HSE06 predicts that monoclinic sodium cerium magnesium sulfide Na₃Ce₂MgS₆ in C2/m has a maximum magnitude of the atomic-sphere moment μ(Ce) of 0.63 μB.

r²SCAN predicts that monoclinic SmNbO₄ (samarium orthoniobate) in C2/c has a static dielectric constant ε0 of 20. As measured, it has a static permittivity of 17.3 (polycrystal, 95.6% dense, Hakki-Coleman microwave resonator).

r2SCAN+U gives mullite-type Mn₂PrO₅ a mean net atomic charge of Pr from Bader analysis of 2.27 e, a mean net atomic charge of Mn from Bader analysis of 1.90 e and a mean net atomic charge of O from Bader analysis of -1.21 e.

HSE06 gives rhombohedral BiScO₃ (bismuth scandium oxide) in R3c a calculated energy band gap of 4.3 eV.

r2SCAN with spin–orbit coupling predicts that holes in the valence band of triclinic SbSeS₅ in P1 has a largest ratio of power factor to scattering time at 300 K of 9.7 ×10¹⁰ W/(m K² s), a largest ratio of power factor to scattering time at 600 K of 11 ×10¹⁰ W/(m K² s) and a largest ratio of power factor to scattering time at 900 K of 11 ×10¹⁰ W/(m K² s).

r2SCAN with HSE06 band edges predicts that Ni2Ge on Ge(001) has an electron injection barrier of 0.67 eV and a hole injection barrier of -0.01 eV.

r²SCAN predicts that rhombohedral intermetallic Sc₄CuAgGa₂ in R3̄m has a Vzz(Ga) of 0.10 ×10²¹ V/m², a Ga-site field-gradient asymmetry parameter of 0.00, a magnitude of e²qQ/h at the Ga site of 0.414 MHz and a maximum gallium nuclear quadrupole resonance (NQR) frequency of 0.207 MHz.

r²SCAN gives monoclinic silver scandium tin selenide Ag₃Sc₂SnSe₆ in C2/m a cell volume per atom of 22 Å³/atom.

r²SCAN predicts that tetragonal intermetallic Pd₉Ga₂Bi in P4/mmm has an electron occupation of the 6s subshell per bismuth atom of 1.7, an occupied Bi 6s band centre relative to EF of -11.13 eV, an electron occupation of the 6p subshell per bismuth atom of 2.9 and an occupied Bi 6p band centre relative to EF of -4.59 eV.

HISS gives orthorhombic CuLa₂AsS₅ in Ima2 a cell volume per atom of 21 Å³/atom.

MACE-MPA-0 (a learned potential that was trained on PBE), at its own relaxed structure and not DFT's gives InAs (indium monoarsenide) a formation enthalpy of -0.2 eV per atom. In experiments on InAs (F-43m), the formation enthalpy is -58.6 kJ/mol, or -0.304 eV/atom (298 K).

HSE06 with spin–orbit coupling gives monoclinic MgCu₂SiTeSe₃ in Cm a ratio of electrical conductivity to relaxation time at 900 K without doping of 0.00012 ×10¹⁸ per Ω m s.

r²SCAN gives a lithium-on-magnesium substitution in orthorhombic intermetallic Mg₂Pd₈Zn in Cmmm (1 out of 6) a substitution energy of 0.9 eV.

r2SCAN+rVV10 predicts that triclinic VRb₂Te₂S in P1̄ has a mean net atomic charge of Rb from Bader analysis of 0.80 e, a mean net atomic charge of V from Bader analysis of 1.31 e, a mean net atomic charge of Te from Bader analysis of -0.94 e and a mean net atomic charge of S from Bader analysis of -1.03 e.

r²SCAN predicts that tetragonal intermetallic Ti₂WCo in P4/mmm has a cell volume per atom of 15 Å³/atom.

r2SCAN with spin–orbit coupling gives tetragonal intermetallic CrRh₄Pt₄ in I4/mmm a magnetocrystalline anisotropy K of 3.24 MJ/m³ and a MCA energy of 2.6 meV per magnetic atom.